Simulation summary

green phase CuTm₂BaO₅ was studied in r2SCAN, where its mh* along a equals 9.7 m_e, its hole effective mass along [010] equals 18 m_e and its mh* (∥ c) equals 29 m_e.
AlPtSc₄ (F4̄3m) was studied in r2SCAN, where its net spin moment equals 0.17 μB per atom.
Within r2SCAN, TiCo4Al5 (P4/mmm) is found to have a cell length a of 2.811 angstrom, a c-axis length of 15.41 angstrom, a theoretical density of 5.709 g cm⁻³ and an average nearest-neighbor distance ⟨dNN⟩ of 2.478 angstrom.
The (010) facet of InSmBa₂Se₅ (Cmc2₁) (Se termination above InSe) was studied in r²SCAN+rVV10 (remark: 4f levels left out), where its calculated surface band gap equals 0.93 eV.
Within r²SCAN+rVV10, Pd₃YSr₂Sb₄ (P4̄m2) is found to have a plasma frequency of 3.29 eV, an rms electron group velocity at EF of 4.63 ×10⁵ m/s, a figure of merit ρ0λ of 26.2 ×10⁻¹⁶ Ω m², a minimum plasma frequency of 1.19 eV, a maximum plasma energy ħω_p of 3.94 eV and a resistivity–mean free path product along the best axis of 19.4 ×10⁻¹⁶ Ω m².
Within r²SCAN+rVV10, Hg₂GeTe₄ (I4̄) is found to have an electron band mass of 0.08 m_e.
ZrGaSr₂S₅ (Cmc2₁) was studied in r2SCAN, where its fractional change in magnetic moment per fractional change in volume equals 2.34 and its bulk modulus of elasticity equals 51.5 GPa.
Pd₁₂TiY₃ (P4/mmm) was studied in r2SCAN, where its worst-axis ρ0λ equals 24.7 ×10⁻¹⁶ Ω m².
Within r²SCAN with spin–orbit coupling, scheelite-type AgTcO4 (I41/a) is found to have an intrinsic Seebeck coefficient at 900 K of -627 uV/K.
Within r²SCAN+rVV10 with HSE06 band edges, the hexagonal LaCu₂(101̄1)/hexagonal ZnO(101̄0) interface (remark: this method failed a lab check: a barrier's change between two metals on one substrate) is found to have an electron Schottky barrier of -0.0822 eV and a hole Schottky barrier of 2.60 eV.
RbC3O3 (C2/m) was studied in r2SCAN, where its Rb 4p orbital occupancy per atom equals 6.0, its occupied Rb 4p band center relative to the valence band maximum equals -9.47 eV, its C 2p orbital occupancy per atom equals 2.0, its occupied C 2p band center relative to the valence band maximum equals -6.13 eV, its O 2p orbital occupancy per atom equals 4.6 and its occupied O 2p band center relative to the valence band maximum equals -3.81 eV.
Within r2SCAN, TbRh2Si2 (I4/mmm) is found to have a principal EFG component Vzz at the Rh site of -1.57 ×10²¹ V/m², a (Vxx − Vyy)/Vzz at the Rh site of 0.00, a principal EFG component Vzz at the Si site of 0.84 ×10²¹ V/m² and a (Vxx − Vyy)/Vzz at the Si site of 0.00.
Within r²SCAN+rVV10, Ta₂O₅-TiO₂-Nb₂O₅-TeO₂ glass (molar ratio 36.9:29.8:5:28.4) (remark: a learned potential made the glass) is found to have a specific heat capacity in the harmonic approximation at 100 K of 0.152 J/(g K), a specific heat capacity in the harmonic approximation at 150 K of 0.224 J/(g K), a specific heat capacity in the harmonic approximation at 200 K of 0.279 J/(g K), a specific heat capacity in the harmonic approximation at 250 K of 0.322 J/(g K), a specific heat capacity in the harmonic approximation at 300 K of 0.353 J/(g K) and a specific heat capacity in the harmonic approximation at 400 K of 0.395 J/(g K).
Within r²SCAN on a learned potential's paths, Cdᵢ migration in Cd₂OS (I4̄2d) (ion charge: 2, path: the easiest that leads in all three directions) is found to have an energy barrier for 3D migration of 0.32 eV.
Within HSE06, VInO₄-III (shear strain of +0.75% between the [010] and [001] directions) (remark: without LO-TO splitting) is found to have a highest Γ-point phonon frequency of 978 cm^-1. Experimentally, unstrained VInO4 (Cmcm) has a highest zone-centre phonon of 918 cm⁻¹ (Raman).
Within r²SCAN+rVV10, Rb2InP2S7 (C2/m) is found to have a b-axis electron effective mass of 0.56 m_e, an effective mass mn* for electrons 4° away from the c axis of 0.92 m_e and an effective mass of conduction electrons along a direction inclined 4° to the reciprocal lattice vector a* of 19 m_e.